Simulation summary

Task: estimate the DFT (r2SCAN) result for Ga2Ge2O7 in P21/c, No. 14.
Answer: 46 component of the elastic stiffness tensor in Voigt notation 5.1 GPa

Q: What does DFT (r2SCAN) give for Gd6NiSi2S14 in P3?
A: The V/N is 21.0 Å³ per atom.

Task: estimate the DFT (r2SCAN) result for BaCaRu2O8 in R-3, No. 148.
Answer: m_e* 6.60 m_0

Task: estimate the hybrid DFT (HSE06) result for the N–vacancy pair (VSi–NSi) in Si-I (remark: shallow levels aren't counted).
Answer: maximum stable defect charge q 1 e and lower limit of the stable charge-state range -1 e

Q: What does DFT (r2SCAN) give for ReCoB in Pnma, No. 62?
A: The ρ is 14.50 g/cm³, the energy of cohesion is 6.30 eV/atom and the DOS at E_F is 0.61 per eV per atom.

Q: What does r2SCAN+rVV10 shifted to the HSE06 gap give for Tl2InTaCl8 in P2/m, No. 10?
A: The zero-frequency electronic refractive index is 2.28, the electronic contribution to the dielectric constant is 5.18, the long-wavelength Δn is 0.700, the birefringence at 589 nm is 1.363, the direct-transition absorption onset at α = 1 × 10⁴ cm⁻¹ is 1.35 eV and the calculated absorption threshold measured from the band-gap energy is 0.00 eV.

Q: What does optB88-vdW give for SrCuZnGe2 in I-4m2, No. 119?
A: The V/N is 19.7 Å³ per atom.

Task: estimate the r2SCAN with HSE06 band edges result for an O vacancy (VO) in NaBaP3O9 in P212121, No. 19 (site 4a at 0.18 0.69 0.13) (remark: further charges may be stable).
Answer: E(+2/0) - E_VBM 2.61 eV and E_CBM - E(+2/0) 4.84 eV

Task: estimate the SevenNet-l3i5 (machine-learned potential) result for TiAu2Al in P4/mmm, No. 123 (remark: doubtful: it relaxed to a cell whose proportions differ from the given one's by over 8%).
Answer: heat of formation -0.43 eV/atom

Task: estimate the HSE06 + spin-orbit coupling result for n-type carriers in Zr2RuPtSb2 in I-42d, No. 122.
Answer: Seebeck coefficient at 600 K and a carrier concentration of 1e+18 cm⁻³ -653 μV K⁻¹, Seebeck coefficient at 600 K and a carrier concentration of 1e+19 cm⁻³ -456 μV K⁻¹, Seebeck coefficient at 600 K and a carrier concentration of 1e+20 cm⁻³ -263 μV K⁻¹ and Seebeck coefficient at 600 K and a carrier concentration of 1e+21 cm⁻³ -108 μV K⁻¹

Task: estimate the DFT (r2SCAN) result for the (11-20) surface of La6NiGa2 in P-62m, No. 189 (terminated by La over 2 La and, on the other side, terminated by 2 La over NiGa2).
Answer: mean specific surface energy 0.80 J m⁻² and tensile surface stress averaged over both faces and all in-plane directions 0.9 N/m

Q: What does HSE06+D3(BJ) give for In3Te4 in R-3m, No. 166 (+1.5% uniaxial strain along [1-100])?
A: The calculated VBM–CBM gap is 0.00 eV.

Q: What does r2SCAN+rVV10 give for the Pd2Si(10-10)/CsS(011) interface?
A: The shortest film–substrate distance is 2.21 angstrom and the interface dipole (ID) is 1.98 eV.

Task: estimate the r2SCAN with HSE06 band edges result for substitutional vanadium on the Zn site in chalcopyrite ZnGeAs2 (in the growth that favours it most).
Answer: formation energy at the VBM for charge state +1 0.76 eV, formation energy at the VBM for charge state 0 1.38 eV, formation energy at the VBM for charge state -1 2.65 eV and formation energy at the VBM for charge state -2 4.28 eV

Q: What does DFT (r2SCAN) give for LaMg9Rh2 in I41/amd, No. 141?
A: The imaginary part of the interband dielectric function at 0.5 eV is 120, the imaginary part of the interband dielectric function at 0.75 eV is 63, the imaginary part of the interband dielectric function at 1 eV is 36, the imaginary part of the interband dielectric function at 1.25 eV is 32, the imaginary part of the interband dielectric function at 1.5 eV is 23 and the imaginary part of the interband dielectric function at 2 eV is 17.

Q: What does DFT (PBEsol) give for FeCo2Ga in Fm-3m, No. 225 (+0.75% uniaxial strain along [111])?
A: The V/N is 11.2 Å³ per atom.
In experiments on unstrained FeCo2Ga (Fm-3m), the volume is 11.80 Å³/atom (diffraction).